Computed values

HfTi4N5 [Immm] (+1% uniaxial strain along [010]) was studied in r2SCAN meta-GGA, where its a equals 3.040 Å, its lattice parameter b equals 4.351 Å, its cell length c equals 15.20 Å, its density equals 7.270 g/cm3, its average distance from each atom to its closest neighbor equals 2.129 Å and its minimum first-shell coordination distance d_min of Ti equals 2.108 Å. rhombohedral Nb6Fe7 [#166] (at 8 GPa) was studied in DFT (PBEsol), where its a equals 4.750 Å, its cell length c equals 25.98 Å, its density equals 9.304 g/cm3, its average distance from each atom to its closest neighbor equals 2.495 Å, its minimum first-shell coordination distance d_min of Nb equals 2.570 Å and its largest Nb–ligand distance in the first coordination shell equals 3.036 Å. orthorhombic Cl [#64] (at 4 GPa) was studied in HSE06+D3, where its a equals 5.854 Å, its lattice parameter b equals 3.942 Å, its cell length c equals 7.878 Å, its density equals 2.590 g/cm3, its average distance from each atom to its closest neighbor equals 1.969 Å and its minimum first-shell coordination distance d_min of Cl equals 1.969 Å. In experiments on Cl (Cmce), a = 6.293, b = 4.536, c = 8.162 Å (160 K, diffraction, on the paper's own axes). In experiments on Cl2 (solid, Cmce) at ambient pressure, the density is 2.038 g/cm³ (172.17 K, solid at melting point). Within r2SCAN+D3(BJ), monoclinic TiNbSe4 [#10] (biaxially strained by -1% in the (001) plane) is found to have an a of 6.023 Å, a lattice parameter b of 3.468 Å, a cell length c of 6.183 Å, a density of 5.873 g/cm3, an average distance from each atom to its closest neighbor of 2.552 Å and a minimum first-shell coordination distance d_min of Ti of 2.542 Å. trigonal Hf2N2S [#164] was studied in r2SCAN meta-GGA, where its a equals 3.569 Å, its cell length c equals 6.400 Å, its density equals 9.809 g/cm3 and its average distance from each atom to its closest neighbor equals 2.246 Å. tetragonal Pb4Ga4GeS12 [#114] was studied in DFT (PBEsol), where its a equals 12.690 Å. As measured, Pb4Ga4GeS12 (P-421c) has a = 12.673, c = 6.128 Å (tetragonal). Within r2SCAN meta-GGA, triclinic CuTaVO6 [#1] (remark: not the ground state) is found to have an a of 3.732 Å, a lattice parameter b of 4.995 Å, a cell length c of 6.424 Å, a density of 6.237 g/cm3 and an average distance from each atom to its closest neighbor of 1.809 Å. La2PtPdP2 [P-6m2] (+1% biaxial strain in the (0001) plane) was studied in r2SCAN meta-GGA, where its a equals 4.291 Å, its cell length c equals 8.057 Å, its density equals 8.289 g/cm3, its average distance from each atom to its closest neighbor equals 2.715 Å, its minimum first-shell coordination distance d_min of Pt equals 2.477 Å and its largest Pt–ligand distance in the first coordination shell equals 2.477 Å. monoclinic CsK2TlCl4 [#10] (biaxially strained by +1.6% in the (001) plane) was studied in r2SCAN meta-GGA, where its a equals 8.051 Å, its lattice parameter b equals 4.646 Å, its cell length c equals 7.923 Å, its density equals 3.317 g/cm3, its average distance from each atom to its closest neighbor equals 3.202 Å and its minimum first-shell coordination distance d_min of Tl equals 3.295 Å. trigonal CoBi2O6 [#162] ([0001] axis strained uniaxially by +1.6%) was studied in r2SCAN meta-GGA (remark: doubtful: two programs disagree under PBEsol), where its a equals 5.435 Å, its cell length c equals 4.457 Å, its average distance from each atom to its closest neighbor equals 2.126 Å, its minimum first-shell coordination distance d_min of O equals 2.125 Å, its largest O–ligand distance in the first coordination shell equals 2.130 Å and its mean lateral strain ε_lat equals -0.345 %. Within HSE06 hybrid DFT, cubic Fr2NiF6 [#225] is found to have an a of 9.189 Å, a density of 5.296 g/cm3, an average distance from each atom to its closest neighbor of 2.115 Å, a minimum first-shell coordination distance d_min of F of 1.779 Å and a largest F–ligand distance in the first coordination shell of 1.779 Å. Within r2SCAN meta-GGA, monoclinic BaSr3Mg2P4 [#8] is found to have an a of 16.30 Å, a lattice parameter b of 4.351 Å, a cell length c of 7.869 Å, a density of 3.408 g/cm3, an average distance from each atom to its closest neighbor of 2.792 Å and a β angle of the conventional unit cell of 90.83 deg. tetragonal Ba2Hg [#139] was studied in r2SCAN meta-GGA, where its a equals 4.220 Å and its cell length c equals 15.43 Å. Measurements on Ba2Hg (I4/mmm) find a = 4.2, c = 15.19 Å (Ba2Cd type). tetragonal Pt4AuNi5 [#123] (FM ordering) was studied in DFT (PBEsol), where its a equals 2.696 Å, its cell length c equals 17.89 Å, its density equals 16.22 g/cm3 and its average distance from each atom to its closest neighbor equals 2.604 Å. tetragonal BaZn2Si2 [#139] was studied in r2SCAN meta-GGA, where its a equals 4.495 Å, its cell length c equals 10.11 Å, its density equals 5.270 g/cm3, its average distance from each atom to its closest neighbor equals 2.692 Å and its shortest interatomic distance d_min equals 2.439 Å. When it is measured, a = 4.5, c = 10.2 Å. Within r2SCAN meta-GGA, tetragonal Ag12InSn3 [#123] is found to have an a of 4.182 Å and a cell length c of 17.12 Å.